First-principles data

Crystal, Symmetry, Case, Functional, Remark, Result, measured
Co3Rh4, I4/mmm, -, r2SCAN, -, E_hull 60 meV atom⁻¹; energy of cohesion 5.10 eV per atom; density of states at the Fermi energy 0.96 per eV per atom; Sommerfeld parameter γ from the bare DOS at EF 15.89 mJ/(mol K²); density 10.87 g cm⁻³, -
MnP-type NiSi, -, +3% equibiaxial strain in (001), PBEsol+DMFT, -, linear specific heat coefficient γ 1.246 mJ/(mol K²), unstrained NiSi (Pnma): Sommerfeld coefficient 1.73 mJ/(mol K²)
orthorhombic AsPO5, P2_12_12_1, -, r2SCAN, -, V(300 K) 11.39 Å³/atom; density ρ at T = 300 K 3.87 g cm⁻³; bulk modulus without zero-point or thermal effects 114 GPa; bulk modulus of elasticity at 0 K 113 GPa; bulk modulus of elasticity at 300 K 113 GPa; isobaric heat capacity at 300 K 108.5 J/(mol K), volume 11.14 Å³/atom (diffraction)
Pt3In2 with Cu on 5 of 12 Pt sites and Zn on 4 of 8 In sites, -, -, r2SCAN, it fails the test of stability, relative volume change upon formation from the pure elements 0.927 %; enthalpy of formation -0.370 eV/atom; energy relative to the lowest-energy decomposition products 0.097 eV/atom, -
ScIrCuSi2, I-4m2, -, r2SCAN, -, E_hull 64 meV atom⁻¹; energy of cohesion 5.61 eV per atom; density of states at the Fermi energy 0.59 per eV per atom; Sommerfeld parameter γ from the bare DOS at EF 6.90 mJ/(mol K²); density 7.84 g cm⁻³; E_form (SOC) -0.725 eV per atom, -
orthorhombic HfPtSi, Imm2, -, PBEsol, -, frequency of the lowest Γ-point optical mode (negative values denote imaginary frequencies) 91.32 cm⁻¹; mean coefficient of linear thermal expansion at T = 300 K 8.430 10⁻⁶/K; heat-capacity-weighted average of the mode Grüneisen parameters at 300 K 2.053; CP(T = 300 K) 70.98 J/(mol K); standard entropy at 298.15 K 102.57 J/(mol K), -
tetragonal B2AsP, I-42d, -, r2SCAN, -, heat capacity Cv at 50 K 3.6 J/(mol K); heat capacity Cv at 100 K 18.0 J/(mol K); heat capacity Cv at 200 K 44.0 J/(mol K); heat capacity Cv at 298 K 62.8 J/(mol K); heat capacity Cv at 600 K 87.2 J/(mol K); heat capacity Cv at 1000 K 94.8 J/(mol K), -
CsAg2RuBr8, P-1, -, r2SCAN+rVV10, -, E_hull 68 meV atom⁻¹; energy of cohesion 2.75 eV per atom; density of states at the Fermi energy 0.35 per eV per atom; Sommerfeld parameter γ from the bare DOS at EF 9.7 mJ/(mol K²); density 5.13 g cm⁻³, -